Simulation summary

VIBr2 [C2/c] by r2SCAN+rVV10 → computed E_g 0.00 eV
CdNiCl4 [C2/m], isolated sheet, 1 monolayer by rVV10 → cleavage energy 0.27 J/m2
Li4PdH4 [Cmcm] by r²SCAN → E_form -0.38 eV atom⁻¹
SrZrN2 [P4/nmm] by r²SCAN → ρ 5.05 g/cm³, formation energy ΔE_cp relative to the most competing phases -88 meV/atom, cohesion energy 5.83 eV atom⁻¹
KAs4O6I [P6/mmm] by the Bethe-Salpeter equation (on r2SCAN's bands) → lowest singlet exciton binding energy from the Bethe–Salpeter equation 0.422 eV, energy offset ΔE of the lowest optically bright exciton from the lowest singlet state 0.000 meV
RbNaHfF6 [Pna21] by r²SCAN → volume per atom 17.0 Å³ per atom
LiBeP [P4/nmm] by DFT-LDA → E_form -0.62 eV atom⁻¹
CsCl-type GdCu by r²SCAN → ρ 8.63 g/cm³, cohesion energy 4.12 eV atom⁻¹, total density of states (TDOS) at E_F 0.51 per eV per atom
MoSSe, isolated sheet by PET-OMat-S (machine-learned potential) → E_form -0.53 eV atom⁻¹
MnSn2F6 [P21/c] by r2SCAN+U → ρ 4.02 g/cm³, formation energy ΔE_cp relative to the most competing phases 23 meV/atom
Cu4TiS4 [I-42m] by r²SCAN → ρ 4.63 g/cm³, formation energy ΔE_cp relative to the most competing phases -52 meV/atom, cohesion energy 4.29 eV atom⁻¹
Ta2Co4RhIr [P4/mmm] by r²SCAN → ρ 14.29 g/cm³, formation energy ΔE_cp relative to the most competing phases 22 meV/atom, cohesion energy 6.21 eV atom⁻¹, total density of states (TDOS) at E_F 0.63 per eV per atom
Li3Ce2Hg9 [P-4m2] by GGA-PBE → E_form -0.32 eV atom⁻¹
3R-CuScO2 by r²SCAN → ρ 4.59 g/cm³, formation energy ΔE_cp relative to the most competing phases 12 meV/atom, cohesion energy 5.99 eV atom⁻¹
Rb2Ti2O5 [C2/m] by r2SCAN+rVV10 → ρ 3.43 g/cm³, formation energy ΔE_cp relative to the most competing phases 51 meV/atom, cohesion energy 5.76 eV atom⁻¹
Be2PI [Pna21] by r²SCAN → ρ 3.65 g/cm³, formation energy ΔE_cp relative to the most competing phases 114 meV/atom, cohesion energy 3.40 eV atom⁻¹
SnP2S7 [C2] by r2SCAN+rVV10 → ρ 2.55 g/cm³, formation energy ΔE_cp relative to the most competing phases 34 meV/atom, cohesion energy 3.51 eV atom⁻¹
ReO3-type WO3, biaxially strained by +1.5% in the (001) plane, cell otherwise fixed by PET-OMat-S (machine-learned potential) (remark: without LO-TO splitting) → highest optical phonon frequency at Γ 618 cm^-1
Nb4S3Se5 [P3m1] by PBE+D3(BJ) (remark: doubtful: the average over energy may be far from the value at the Fermi level itself, and can even change the other way) → DOS near E_F (about ±0.4 eV) 0.703 states/eV per atom
PNH2I4 [P1] by HSE → computed E_g 2.37 eV
Pt4Si [P4/nmm] by r²SCAN → magnetic moment per atom 0.00 μB per atom
W2S3Se [P21/m] by r2SCAN+D3(BJ) → ΔE relative to the Pmm2 configuration -0.629 meV/atom
w-AlN, at p = 6 GPa by GW (G0W0@PBE) → computed direct band gap 5.926 eV [experiment: AlN (wurtzite, P63mc) at ambient pressure: band gap 6.2 eV (298 K)]
SrPt3P [P4mm] by isotropic Eliashberg theory in PBEsol → superconducting critical temperature T_c from the isotropic Eliashberg equations 5.3 K [experiment: SrPt3P (P4/nmm): superconducting temperature 8.5 K (single crystal, electrical resistivity)]
YPt2In [Fm-3m], wavelength: 633, thickness: 10 by PBEsol, for the best-conducting or the mean polarisation (remark: above a zero of ε1 at 2.46 eV that is too damped to count) → ħω_p of the lowest plasmon (most conductive polarisation or polarisation average) 11.95 eV
Ba2Mg10Ge7 [I4/mmm] by r²SCAN → magnetic moment per atom 0.00 μB per atom
ScB3N4 [P-43m], constrained to the AlB3N4 lattice by GW (G0W0@PBE) → computed direct band gap 4.761 eV
MgZn2O3 [I-4m2], uniaxial strain ε = +1.5% along [001] by GGA-PBEsol → computed direct band gap 1.380 eV [experiment: MgZn2O3 (alloy, P63mc): band gap 3.99 eV (film, optical transmission)]
TlPbBi2 [P4/mmm] by r²SCAN → volume per atom 31.6 Å³ per atom
hexagonal La2O2S, at p = 8 GPa by GGA-PBEsol → frequency of the lowest Γ-point optical mode (negative values denote imaginary frequencies) 115.5 cm^-1, directionally averaged lattice thermal conductivity κ_L at room temperature 20.81 W/m·K, lattice thermal conductivity perpendicular to the c axis at room temperature 22.38 W/m·K, lattice thermal conductivity in the c direction at room temperature 17.65 W/m·K, κ_l,avg (300 K, no isotope scattering) 20.84 W/m·K [experiment: La2O2S (hexagonal, P-3m1) at ambient pressure: thermal conductivity 0.05 W/(cm K) (single crystal)]
beta-K2Te2 [P63/mmc] by r2SCAN+rVV10 → ρ 3.41 g/cm³, formation energy ΔE_cp relative to the most competing phases 17 meV/atom, cohesion energy 2.71 eV atom⁻¹
Cs2ThBr6 [Fm-3m] by r2SCAN+rVV10 → volume per atom 38.1 Å³ per atom